Calculated properties

SrPdP (I4_1md), (100) surface, 8.4 Å slab
functional: r2SCAN+SOC
calculated band gap: 0.0 eV

PbSi3Ge4 (P3m1)
functional: PET-OMat-S (machine-learned potential)
remark: without LO-TO splitting
highest zone-center phonon frequency: 440 cm-1

PdAu2F6 (P-1)
functional: r2SCAN+rVV10
hole mass (at 5° from [110]): 3.9 m_e
hole mass (at 11° from [10−1]): 9.6 m_e
hole mass (at 21° from [1−11]): 22 m_e

Sr2ZrSe4 (Pbam)
functional: r2SCAN+rVV10
density: 4.91 g/cm³
cohesive energy: 4.96 eV/atom

BaCaCuGeSi2 (Fmmm)
functional: DFT-r2SCAN
mean Bader charge (Ba): 1.22 e
mean Bader charge (Ca): 1.42 e
mean Bader charge (Cu): -0.44 e
mean Bader charge (Ge): -1.00 e
mean Bader charge (Si): -0.60 e

Nb3Te4 (P6_3/m)
functional: r2SCAN+SOC
volume: 26 Å³/atom
measured: volume 25.69 Å³/atom (diffraction)

3R-niobium diselenide
functional: HSE06+D3(BJ)
density of states within about 0.4 eV of the Fermi level: 0.596 states/eV per atom
shear modulus (Hill average): 39.53 GPa
Young's modulus (Hill average): 97.33 GPa
elastic constant C11: 173.8 GPa
elastic constant C12: 52.05 GPa
elastic constant C13: 13.49 GPa

Li3Cu2FeO6 (C2/m)
functional: r2SCAN+U
energy above hull: 18 meV/atom
density: 4.73 g/cm³

rutile-type ruthenium dioxide
functional: DFT-HSE06
hole mass in the heaviest direction: 1.6 m_e
hole density of states mass: 1.5 m_e
effective density of valence states at 300 K: 4.8e+19 per cm³

Ba2Cu4GeSb3 (C222), Pb substituting for Sb (4-fold site), 1 in 9
functional: DFT-r2SCAN
substitution energy: 0.7 eV

Na2HfCl4Br2 (C2/m)
functional: DFT-HSE06
formation energy: -1.8 eV/atom

Ca2MoO4 (Pbca), (100) surface, top layer O, then O and Ca2Mo, from the bulk band edges
functional: r2SCAN+U
surface electron affinity: 2.5 eV

Ca2Ga2Se2S3 (P-3m1)
functional: r2SCAN with spin–orbit coupling
undoped Seebeck coefficient with scattering by density of states (900 K): -742 μV/K

YNiP2 (I-4m2), Te_P, substituted fraction x = 1/18
functional: GAM
density of states within about 0.4 eV of the Fermi level: 0.304 states/eV per atom

SrGa (P-1)
functional: DFT-r2SCAN
elastic constant (C44): 31.3 GPa
elastic constant (C55): 17.7 GPa
elastic constant (C66): 17.6 GPa
elastic constant (C14): 11.2 GPa
elastic constant (C15): -3.2 GPa
elastic constant (C16): -6.0 GPa

C24H24Cu2N6O12 (P-1)
functional: r2SCAN+rVV10
electron density of states mass: 24 m_e
effective density of conduction states at 300 K: 2.9e+21 per cm³
distance to the next conduction band of its spin: 0.58 eV
hole mass: 34 m_e
hole density of states mass: 16 m_e
effective density of valence states at 300 K: 1.6e+21 per cm³

YZr5O12 (P1)
functional: DFT-HSE06
sizes of the largest moments within atomic spheres (O): 0.48 μB

BiZn2SbO6 (R3), evaluated at temperature T = 300 K
functional: DFT-r2SCAN
lattice thermal conductivity: 1.8 W/(m K)
isotopically pure lattice thermal conductivity: 1.8 W/(m K)
lattice thermal conductivity in 100 nm grains: 1.4 W/(m K)
lattice thermal diffusivity: 0.70 mm²/s
isochoric heat capacity: 2.51 MJ/(m³ K)
heat capacity weighted anharmonic linewidth percent of frequency: 4.7

CaRh6SiAs3 (P-6m2)
functional: DFT-r2SCAN
volume: 15 Å³/atom

Hg2SnSiP4 (I-4), evaluated at temperature T = 600 K
functional: DFT-r2SCAN
lattice thermal conductivity within one 100 nm grain (a): 0.65 W/(m K)
lattice thermal conductivity within one 100 nm grain (b): 0.65 W/(m K)
lattice thermal conductivity within one 100 nm grain (c): 0.55 W/(m K)

VCuNi (P-6m2), fixed VPtNi cell
functional: PET-OMat-S (machine-learned potential)
lowest optical phonon at the zone centre (negative if imaginary): -106.4 cm⁻¹

Mg3RhCu2 (P-3m1), neutral O_i, 36 atoms per supercell
functional: DFT-PBEsol
density of states within about 0.4 eV of the Fermi level: 0.380 states/eV per atom

InGa3AsBi3 (Amm2), +1% isotropic strain within the (001) plane
functional: DFT (LDA)
volume: 30 Å³/atom

LaPd4Pt2 (I4/mmm), (100) surface, top layer 2 Pd, then LaPt2
functional: DFT-r2SCAN
surface energy: 1.7 J/m2